First-principles data

IrZn2 (space group No. 225) by DFT-PBEsol → cell volume per atom 16.4 Å³ per atom
AlN (aluminum nitride) (space group No. 225), under biaxial strain of -2% in the (110) plane by GW (G₀W₀@LDA) → calculated smallest valence-to-conduction band gap at the same k-point 7.745 eV [lab value: AlN (F-43m): smallest direct gap 5.93 eV (film, spectroscopic ellipsometry)]
Mg3TeO6 (space group R3), F on O's site, site 9b at 0.05 0.37 0.28 by r²SCAN with HSE06 band edges → no-phonon line energy for hole trapping by the defect in charge state 0 3.84 eV, lattice reorganization energy λ (h⁺ capture, initial q = 0) 1.57 eV, average phonon energy for hole capture in charge state 0 66 meV, Huang–Rhys factor (lower bound) for hole capture in the 0 charge state 23.6, classical hole capture barrier (q = 0) 0.83 eV, luminescence band maximum for radiative capture of a hole by the defect with charge 0 2.27 eV
(NH4)2PO3F (space group No. 33) by DFT (r2SCAN) → r2SCAN E_g w/o SOC 5.45 eV
Ca3MgSe4 (space group Cmmm), (021) surface by DFT (r2SCAN) → surface ionisation energy 5.10 eV
Sr2Ca(SO4)F4 (space group No. 51), (021)-oriented surface by DFT (r2SCAN) → surface ionisation energy 6.41 eV
HfPtS4 (space group No. 164), point defect S_Pt^{0}, simulation box of 24 atoms by r²SCAN+D3(BJ) → mean outward relaxation of the nearest neighbours around the defect 0.069 Å, largest displacement magnitude among host-lattice atoms 0.071 Å
La2Au4ZnGa3 (space group No. 115) by DFT (r2SCAN) → density of states at the Fermi energy including spin-orbit interaction 0.53 per eV per atom
AgAsS3 (space group No. 62) by r²SCAN+rVV10 → shortest S–S bond length 2.09 Å, shortest As–S distance 2.22 Å, shortest Ag–S distance 2.42 Å
SrGe2 (strontium digermanide) (space group No. 166) by DFT (r2SCAN) → EFG V_zz (Sr) -4.38 ×10²¹ V/m², η of the EFG at Sr 0.00, magnitude of C_Q(Sr) 32.3 MHz, highest nuclear quadrupole resonance frequency of strontium 5.39 MHz, EFG V_zz (Ge) -9.14 ×10²¹ V/m², η of the EFG at Ge 0.00
SnSeTe, two-dimensional structure, +3% in-plane biaxial strain by hybrid DFT (HSE06) → calculated VBM–CBM gap 0.57 eV
amorphous Si3N4, point defect Au_i, site average by hybrid DFT (HSE06) (remark: this method failed its lab check in oxides; a learned potential made the glass) → U_eff (q = +1) 2.43 eV, U_eff (q = 0) -0.49 eV
Ti4MoRu3 (space group No. 123) by DFT (r2SCAN) (remark: metallic, and in good metals electrons carry most of the heat) → ratio of bulk to shear moduli (K/G) 2.34, longitudinal sound velocity v_L 6.38 km s⁻¹, S-wave velocity V_S 3.33 km s⁻¹, average sound velocity 3.72 km s⁻¹, Debye temperature θ_D 452 K, κ_L,min 1.2 W/mK
ZnGeN2 (zinc germanium nitride) (space group No. 122), n-type carriers by r²SCAN + SOC → S (900 K, doping 1e+18 cm⁻³) -428 uV/K, S (900 K, doping 1e+19 cm⁻³) -237 uV/K, S (900 K, doping 1e+20 cm⁻³) -87 uV/K
RbY2CuS4 (space group Cmcm) by r²SCAN + SOC (remark: The undoped crystal's own electrons and holes change the coefficient by 10 μV/K or more up to 10¹⁸ per cm³ at 900 K, and the second set's often at heavier doping and lower temperature too. Those values hang on the gap, and on giving electrons and holes the same relaxation time. r2SCAN usually makes a gap too narrow) → σ_aa/τ at zero doping and T = 600 K 0.00011 ×10¹⁸ per Ω m s, σ_aa/τ at zero doping and T = 900 K 0.012 ×10¹⁸ per Ω m s, undoped electrical conductivity over relaxation time along the b axis at 600 K 2.7e-05 ×10¹⁸ per Ω m s, undoped electrical conductivity over relaxation time along the b axis at 900 K 0.0026 ×10¹⁸ per Ω m s, relaxation-time-normalized electrical conductivity of the undoped crystal parallel to the c axis at 600 K 1.6e-05 ×10¹⁸ per Ω m s, relaxation-time-normalized electrical conductivity of the undoped crystal parallel to the c axis at 900 K 0.0012 ×10¹⁸ per Ω m s
LiLa2FeO6 (space group R-3), Hf substituting for La, 1 in 8 by PBEsol+SOC (remark: not the ground state) → net μ_spin per cell 10.98 μB, max. atomic spin moment m_s 2.186 μB, maximum absolute local orbital moment 0.012 μB
åkermanite (dicalcium magnesium disilicate) by DFT (r2SCAN) (remark: signs depend on the cell's orientation) → ionic Pockels coefficient r41 0.09 pm/V, ionic Pockels coefficient r63 0.06 pm/V
Si→C substitution at the Ti5Si3(0001)/Si(111) junction interface, 1.95×10¹⁴ atoms/cm² by DFT (r2SCAN) (remark: another sort of site lies lower; the contact is strongly strained; a lone dopant may differ; an idealized interface; this method failed its lab check) → energy of the substitutional solute deep inside the Si region, relative to the primary interface site 2.72 eV, energy at the substitutional site in the sixth Si atomic layer relative to the main interface site 2.60 eV, relative energy (Si site in the 3rd Si atomic layer vs. main interface site) 2.47 eV, energy on the substitutional site in the first atomic layer of Si relative to the main interface site 2.01 eV, solute energy relative to the main interface site (substituted for Si, second atomic layer on the Ti5Si3 side) 0.00 eV, energy of the interstitial configuration at the interface, measured from the primary interface site -0.84 eV
ScPtAgIn (space group No. 216) by hybrid DFT (HSE06) → bulk modulus B_0 123 GPa
(CNS3Br)(AsF6) (space group No. 2) by r²SCAN+rVV10 → cell volume per atom 16.7 Å³ per atom [lab value: volume 17.51 Å³/atom (198 K, diffraction)]
Tm2RuB6 (space group No. 55) by DFT (r2SCAN) → maximum ρλ over the transport axes 110 ×10⁻¹⁶ Ω m²
Fe3As2 (space group No. 164), constrained to the Ru3As2 lattice by PBEsol+SOC (remark: doubtful) → average DOS within approximately ±0.2 eV of the Fermi level 1.075 states/eV per atom, max. atomic spin moment m_s 2.320 μB, maximum absolute local orbital moment 0.077 μB
SnTe (tin monotelluride) (space group No. 62), T/K = 300 by r²SCAN+rVV10 → median heat-carrier speed in the least thermally conductive direction 0.95 km s⁻¹, median phonon scattering time for heat-carrying modes in the direction of poorest heat conduction 11 ps
Al3GaInN5 (space group No. 44) by HSEsol+SOC → calculated smallest valence-to-conduction band gap at the same k-point 3.829 eV
TlCaF3 (space group No. 161) by HSEsol → calculated VBM–CBM gap 5.50 eV
Zr6Tl2H (space group Fm-3m) by DFT (r2SCAN) → position of the reflectivity dip 390 nm, reflectance at the dip minimum 42 %
La3MoN5 (space group No. 140), n-type carriers by r²SCAN + SOC (remark: The undoped crystal's own electrons and holes change the coefficient by 10 μV/K or more up to 10¹⁹ per cm³ at 900 K, and the second set's often at heavier doping and lower temperature too. Those values hang on the gap, and on giving electrons and holes the same relaxation time. r2SCAN usually makes a gap too narrow. HSE06 gives these bands a gap of 1.48 eV) → S (600 K, doping 1e+18 cm⁻³) -704 uV/K, S (600 K, doping 1e+19 cm⁻³) -508 uV/K, S (600 K, doping 1e+20 cm⁻³) -313 uV/K, S (600 K, doping 1e+21 cm⁻³) -135 uV/K
Zn4InAlO7 (space group No. 194) by DFT (LDA) → average electron effective mass 0.24 mₑ
cubic YRh2 (100) on top of cubic LiCl (100) by r²SCAN+rVV10 → minimum distance across the interface d_min 2.49 Å, interface dipole potential step ΔV 1.25 eV
Ag3GaS3 (space group No. 14) by hybrid DFT (HSE06) → calculated VBM–CBM gap 1.31 eV
BaPb2Sn3Te6 (space group No. 12) by r²SCAN+rVV10 → barycentre of the filled part of the Sn 5s band referenced to the valence band edge E_v -5.84 eV, tin 5p occupation number per atom 1.9, tellurium 5s occupation number per atom 1.8, barycentre of the filled part of the Te 5s band referenced to the valence band edge E_v -10.88 eV, tellurium 5p occupation number per atom 4.5, barycentre of the filled part of the Te 5p band referenced to the valence band edge E_v -2.23 eV
hexagonal Ti (0001) on top of rhombohedral GeTe (11-20) by r²SCAN+rVV10 → minimum distance across the interface d_min 2.43 Å, interface dipole potential step ΔV 0.541 eV